DFT results

rhombohedral Ni17S18 in No. 166 / DFT (r2SCAN) / mean atomic volume 14 Å3/atom [measured: Ni17S18 (P3121): volume 13.97 Å³/atom (diffraction)]
GeSnS (Ge content 89.3%) in No. 62, random alloy / r2SCAN+rVV10 / mean atomic volume 22 Å3/atom
orthorhombic MnV2O5 in No. 63 / hybrid DFT (HSE06) / mean atomic volume 13 Å3/atom
hexagonal Pd2Au3In3 in No. 189 / DFT (r2SCAN) / mean atomic volume 18 Å3/atom
tetragonal Sr2MnPt4Sn3 in No. 115 / DFT (r2SCAN) / mean atomic volume 23 Å3/atom
B8P3As4Sb in Pm / GFN1-xTB (tight binding) / mean atomic volume 13 Å3/atom
tetragonal AlTe2Br4 in No. 139 / r2SCAN+rVV10 / mean atomic volume 36 Å3/atom
Y2PdPtIn4 in Amm2 / DFT (r2SCAN) / mean atomic volume 22 Å3/atom
orthorhombic Zr2ZnSi2 in No. 59 / DFT (r2SCAN) / mean atomic volume 18 Å3/atom
orthorhombic TaVMn2 in No. 65 / DFT (PBEsol) (remark: doubtful: it relaxed to a cell whose proportions differ from the given one's by over 8%) / mean atomic volume 13 Å3/atom
Y6Sb5Se in C2/m / DFT (r2SCAN) / mean atomic volume 29 Å3/atom
monoclinic ordered In0.75Ga0.25Sb0.25P0.25As0.5 in No. 8 / hybrid DFT (HSE06) / mean atomic volume 28 Å3/atom
orthorhombic PdAg in No. 59 / DFT (r2SCAN) / mean atomic volume 16 Å3/atom
MgZnSi2Sb3P in P1 / N12 / mean atomic volume 26 Å3/atom
tetragonal ordered BeGe0.5Si0.5P2 in No. 82 / DFT (r2SCAN) / mean atomic volume 17 Å3/atom
monoclinic ordered Hf0.5Zr0.5Mo2O8 in No. 5, (001)-plane biaxial strain: -1% / DFT (PBEsol) / mean atomic volume 13 Å3/atom